First-principles data

Li₆S₂Se [I4/mmm, tetragonal], (001) plane strained biaxially by +0.75% | mBJ | calculated direct gap E_g,dir: 4.670 eV
AlGa₂P₂Sb [Cm, monoclinic], lattice parameters set to Ga₂AlP₂As values | GW (G0W0@HSE06) | calculated direct gap E_g,dir: 1.522 eV
RbZn2AlS4 [I-42m] | r2SCAN | calculated direct gap E_g,dir: 1.864 eV
CaCd₂S₄Zn [R3m, rhombohedral] | LDA | calculated direct gap E_g,dir: 1.188 eV
GaInO₆W [P4̄2₁m, tetragonal] | HISS+SOC | calculated direct gap E_g,dir: 3.814 eV
Cd5Hg2Se7 [R3m] | HSE06 | calculated direct gap E_g,dir: 0.811 eV
CN₂Si [Pmn2₁, orthorhombic] | HSE06+D3(BJ) | calculated direct gap E_g,dir: 3.685 eV
Cd4ZnHgSe5Te [Cm], -3% uniaxial strain along [001] | HSE06 | calculated direct gap E_g,dir: 1.066 eV | strain energy: 3.554 meV per atom | σ_uniaxial (tensile > 0): -1.215 GPa
Al₇As₂PSb₄ [R3m, rhombohedral] | evGW0@PBEsol | calculated direct gap E_g,dir: 1.120 eV
Al₄Ga₄S₄SeTe₃ [P3m1, trigonal] | HSE06+D3 | calculated direct gap E_g,dir: 1.792 eV
YInV2O8 [I-4m2], (100) surface, 3.5 Å film | HISS | calculated direct gap E_g,dir: 4.608 eV
Pd2SeS3 [Pc], sheet, 1 layer | HISS | calculated direct gap E_g,dir: 2.628 eV
In2AlP3 [Cm], (010) surface, 18.3 Å film | PBEsol | calculated direct gap E_g,dir: 1.362 eV
FeP₄Ru [P2/m, monoclinic] | HSE06 | calculated direct gap E_g,dir: 1.972 eV | hole eff. mass (directional harmonic avg.): 0.309 m_e
Hf₂Se₆Ti [P3̄1m, trigonal], sheet, layer count 1 | MS1 | calculated direct gap E_g,dir: 0.976 eV
CuS₂Y [P4̄m2, tetragonal] | HSE06 | calculated direct gap E_g,dir: 2.960 eV | median optical transition energy E_med: 6.501 eV
Be3N2 [P63/mmc], +3% biaxial strain in the (0001) plane | rSCAN | calculated direct gap E_g,dir: 5.238 eV; vs expt.: Be3N2 (Ia-3): band gap 3.8 eV (film, ellipsometry)
H₃Se₂ [P1, triclinic], at p = 1 GPa | rev-vdW-DF2 | calculated direct gap E_g,dir: 2.333 eV
SSc₂Te₂ [R3̄m, rhombohedral], (0001) plane strained biaxially by +0.8% | MGGAC | calculated direct gap E_g,dir: 1.375 eV
CaLi₂SiTe₄ [I4̄2m, tetragonal] | HSE06 | calculated direct gap E_g,dir: 1.062 eV | hole eff. mass (directional harmonic avg.): 0.372 m_e
BBe₂F₂KO₃ [R3̄c, rhombohedral] | HSE03 | calculated direct gap E_g,dir: 7.889 eV; vs expt.: BBe2F2KO3 (R32): optical gap 9.7 eV (7 K, lowest)
C₂₂H₁₈Cl₂N₂Pd [P1̄, triclinic], at p = 2 GPa | HSE06+D3(BJ) | calculated direct gap E_g,dir: 3.737 eV
Br₆CsHgIn [P312, trigonal] | DD-PBE0 | calculated direct gap E_g,dir: 4.646 eV
AsFrH [C2/m, monoclinic] | HSE06 | calculated direct gap E_g,dir: 1.270 eV | hole eff. mass (directional harmonic avg.): 0.616 m_e